Simulation summary

formula & space group & system & experiment & theory & remark & volume [Å³/atom] \\
\hline
Cu₃Ge₁₈O₃₂ & Cm, No. 8 & - & - & DFT (r2SCAN) & - & 10.1 \\
Pb₇Se₃Te₄ & R3̄m, No. 166 & uniaxial strain ε = -1.6% along [0001] & - & PET-OMAD-S (machine-learned potential) & - & 31.1 \\
Hg₂CdMgSe₄ & I4̄2m, No. 121 & (110)-plane biaxial strain: +1% & - & DFT (PBEsol) & - & 28.3 \\
Tl₂RbAsBr₆ & R3̄, No. 148 & - & - & r²SCAN+rVV10 & - & 35.7 \\
Ge₃Sb₂Se₂Te₄ & R3m, No. 160 & - & - & r²SCAN+rVV10 & - & 27.9 \\
alpha-Ga2O3 & R-3c & +3% uniaxial strain along [1-100] & unstrained Ga2O3 (C2/m): volume = 10.44 Å³/atom (273 K, diffraction) & PET-OMat-S (machine-learned potential) & - & 10.2 \\
CH3Cl & Cmc21 & at 3 GPa & - & DFT (LDA) & - & 8.8 \\
PdPtAgZn & P4mm & - & - & DFT (r2SCAN) & - & 15.1 \\
Ti₄SrBa₅O₁₄ & Amm2, No. 38 & - & - & DFT (PBEsol) & - & 13.8 \\
CdCu7O8 & P3m1 & -1.5% biaxial strain in the (0001) plane & - & DFT (PBEsol) & - & 11.4 \\
Cr3Ir5 & I4/mmm & - & - & DFT (r2SCAN) & - & 13.7 \\
ZnNbTa & Cmmm, No. 65 & - & - & DFT (r2SCAN) & - & 16.6 \\
CuFe₂Zr₃ & P4/mmm, No. 123 & - & - & PET-OMat-S (machine-learned potential) & - & 16.4 \\
PdMnP & P6̄2m, No. 189 & - & - & DFT (PBEsol) & not the ground state & 13.2 \\
Rh₄HfLa₂Ge₃ & P4̄m2, No. 115 & (100)-plane biaxial strain: -1% & - & DFT (PBEsol) & - & 18.6 \\
AgLaTe2 & R-3m & - & - & SCAN+rVV10 & - & 31.0 \\
PdSe₂O₆ & P2₁/c, No. 14 & - & - & r²SCAN+rVV10 & - & 13.9 \\
tetragonal WSi2 & I4/mmm & - & volume = 13.48 Å³/atom (diffraction) & revTPSS & - & 13.3 \\
Co₁₃Fe₄La₂ & R3m, No. 160 & - & - & DFT (r2SCAN) & - & 13.5 \\
Na₃C₂₆(BH₄)₂ & P3, No. 143 & - & - & r²SCAN+rVV10 & - & 9.5 \\
AlB2 & P6/mmm & +2.4% uniaxial strain along [11-20] & - & MACE-MPA-0 (machine-learned potential) & - & 8.5 \\
clinopyroxene FeCaSi₂O₆ & - & - & volume = 11.27 Å³/atom (297 K, diffraction) & DFT (LDA) & - & 10.6 \\
Ir₂YB₂C & I4/mmm, No. 139 & - & - & MS2 & - & 12.4 \\
SrPt4In6 & I-42m & - & - & DFT (r2SCAN) & - & 22.6 \\